Computed values

Ba4AlSi3 (Pmm2, no. 25) by r2SCAN -> avg. Bader vol. (Ba) 31.9 Å³, avg. Bader vol. (Al) 29.6 Å³, avg. Bader vol. (Si) 36.2 Å³
YAu4Sb (F-43m, no. 216) by r2SCAN -> real part of the dielectric function at 633 nm 7.9, imaginary relative permittivity (2nk) at 633 nm 34
Ba6AuP (P-31c, no. 163) by r2SCAN -> magnetization M 0.01 μ_B/atom
tetragonal ZnSiAs2(100) on layered perovskite Ca3Ti2O7(100), fit 2 by r²SCAN+rVV10 with HSE06 band edges -> valence band offset ΔE_v (positive if lower in Ca3Ti2O7) 2.41 eV, conduction band offset ΔE_c (positive if lower in Ca3Ti2O7) 0.0681 eV
ordered Rb0.8Na0.2H (R-3m, no. 166) by r²SCAN-L -> hole effective mass m_h* harmonically averaged over directions 1.619 m0
CuInSeS (Cc, no. 9) by GW (G0W0 from HSE06) -> QP weight at the VBM 0.74, Z(CBM) 0.80
K2ZrGe2O7 (C2/c, no. 15), nitrogen on the oxygen site, site 4e at 0 0.14 0.25 by r²SCAN with HSE06 band edges (remark: further charges may be stable) -> no. of unpaired electrons for defect charge +3 0.00, no. of unpaired electrons for defect charge 0 1, no. of unpaired electrons for defect charge -1 0.00
ordered Hf0.5Zr0.5O2 (Cmmm, no. 65), copper on the hafnium site by r²SCAN with HSE06 band edges -> ZPL of the conduction-band-to-defect transition (initial charge state -1) 3.46 eV, Franck–Condon shift for electron capture at charge -1 0.89 eV, mean phonon energy E_ph for capture of an electron by the -1 charge state 66 meV, lower limit on the Huang–Rhys factor for electron capture by a center of charge -1 13.5, classical barrier for electron capture by multiphonon emission at a center of charge -1 1.85 eV, E_em (radiative e⁻ capture, initial charge -1) 2.57 eV
ordered Mg0.25Hg0.75Se (I-42m, no. 121), holes by r²SCAN + SOC (remark: The undoped crystal's own electrons and holes change the coefficient by 10 μV/K or more up to 10¹⁹ per cm³ at 600 K and up to 10²⁰ at 900 K, and the second set's often at heavier doping and lower temperature too. Those values, of which some even have their sign reversed, hang on the gap, and on giving electrons and holes the same relaxation time. r2SCAN usually makes a gap too narrow. HSE06 gives these bands a gap of 0.69 eV) -> Seebeck coefficient at 900 K and a carrier concentration of 1e+18 cm⁻³ -111 μV K⁻¹, Seebeck coefficient at 900 K and a carrier concentration of 1e+19 cm⁻³ 79 μV K⁻¹, Seebeck coefficient at 900 K and a carrier concentration of 1e+20 cm⁻³ 292 μV K⁻¹, Seebeck coefficient at 900 K and a carrier concentration of 1e+21 cm⁻³ 142 μV K⁻¹
Al3B2As5 (I-4m2, no. 119) by PBEsol -> theoretical bandgap 0.41 eV
K2Zn2PAs (P-6m2, no. 187) by PET-OMat-S (machine-learned potential) -> compression modulus 33 GPa
BeAl2SiN4 (I-4, no. 82), (110) surface plane by r2SCAN (remark: may be polar) -> specific surface energy 2.92 J/m²
Cs3RbAu2HCl (Pm) by PBEsol -> Voigt–Reuss–Hill shear modulus 5.31 GPa, Hill Young's modulus E_H 13.76 GPa, max. Γ phonon freq. (computed cell) 458.8 cm^-1, ΔH_mix relative to Cs4Au2HCl (P2/m) and Rb4Au2HCl (P2/m) 4.016 meV per atom, Poisson's ratio (Voigt–Reuss–Hill average) 0.296, speed of sound (longitudinal, polycrystalline) 1.958 km/s
orthorhombic perovskite NdCoO3 by r²SCAN+U (remark: 4f levels left out) -> ρ_calc 7.74 g/cc [experimental value: density = 7.738 g/cm³ (perovskite, from unit-cell volume)]
Zr2TiNi2Pd2As4 (Pm), electrons by HSE06 + SOC -> Seebeck coefficient at room temperature and a carrier concentration of 1e+18 cm⁻³ 2 μV K⁻¹, Seebeck coefficient at room temperature and a carrier concentration of 1e+19 cm⁻³ 1 μV K⁻¹, Seebeck coefficient at room temperature and a carrier concentration of 1e+20 cm⁻³ -5 μV K⁻¹, Seebeck coefficient at room temperature and a carrier concentration of 1e+21 cm⁻³ -39 μV K⁻¹
C16H18Br2N2Zn (P21/m, no. 11) by r²SCAN+rVV10 -> energy above the convex hull 152 meV per atom, E_coh per atom 4.74 eV atom⁻¹, ρ_calc 1.84 g/cc
Pnma GeSe(100) on P63/mmc MoSe2(0001) by r²SCAN+rVV10 -> work of interfacial separation 0.42 J/m², shortest interatomic distance across the interface 3.41 Å, interface dipole -0.03 eV
YCo3 (R-3m), +0.8% uniaxial strain along [0001] by PBEsol -> mean atomic volume 13.9 Å^3/atom [experimental value: unstrained YCo3 (R-3m): volume = 14.77 Å³/atom (diffraction)]
wolframite InNbO4, nitrogen on the oxygen site, site 4g at 0.29 0.4 0.06, in the growth that favours it most by r²SCAN with HSE06 band edges -> E_f(q = +3, E_F = E_VBM) -2.11 eV, E_f(q = +2, E_F = E_VBM) -0.95 eV, E_f(q = 0, E_F = E_VBM) 2.71 eV, E_f(q = -1, E_F = E_VBM) 4.84 eV
YScW2N6 (C2/c, no. 15), at 300 K by r2SCAN -> a-axis κ_ph within one 100 nm crystallite 4.4 W/(m K), b-axis lattice thermal conductivity of a single 100 nm grain 3.2 W/(m K), grain-interior phonon thermal conductivity parallel to c at 100 nm grain size 6.2 W/(m K)
MnPd2Sn (Fm-3m, no. 225), (110) surface plane, 8.9 Å film by PBEsol -> specific surface energy 1.25 J/m²
Rh2Th2O7 (Fd-3m, no. 227) by HSE06 -> theoretical bandgap 2.76 eV
(NH4)4HgBr6 (P4/mnc, no. 128) by r²SCAN+rVV10 -> energy above the convex hull 3 meV per atom, E_coh per atom 3.04 eV atom⁻¹, ρ_calc 3.50 g/cc, ΔH_f (incl. SOC) -0.589 eV atom⁻¹
hexagonal Na3Sb(10-11) grown on tetragonal CuGaSe2(103) by r²SCAN+rVV10 -> work of interfacial separation 0.984 J/m², shortest interatomic distance across the interface 2.62 Å, interface dipole -2.25 eV
TaNiRhIr (Pmmm, no. 47) by r2SCAN -> abs(C_Q) for Ni 1.96 MHz, position of the highest-frequency peak in the nickel NQR spectrum 1.05 MHz, principal EFG component V_zz at the Rh site 6.13 ×10²¹ V/m², η_Q(Rh) 0.32
InAl3AsPSb2 (Cm, no. 8) by SCAN+rVV10 -> formation energy -0.30 eV atom⁻¹
Pu3AsO3 (R-3, no. 148) by r2SCAN -> mean atomic volume 19.8 Å^3/atom
ZnCrRhO4 (Imma, no. 74) by r²SCAN+U -> magnetization M 0.00 μ_B/atom
Cr2RuPt9 (P4/mmm, no. 123) by r2SCAN -> magnetization M 0.23 μ_B/atom
CeTiO3Br (C2/m, no. 12) by r²SCAN+U shifted to the HSE06 gap -> refractive index in the long-wavelength limit 2.02, optical dielectric constant 4.08, refractive index n (λ = 589 nm) 2.07, birefringence Δn at long wavelengths 0.068, birefringence at 589 nm 0.084, E_onset (direct absorption, α = 1/μm) 2.63 eV
B5N2P2As (I-4m2), -2% uniaxial strain along [001] by HSE06 -> theoretical lowest direct band-gap energy E_dir 0.971 eV, energy relative to the unstrained structure 5.002 meV per atom, uniaxial tensile stress (negative in compression) -8.340 GPa
NaBiHf2O6 (R3) by r2SCAN -> compression modulus 121 GPa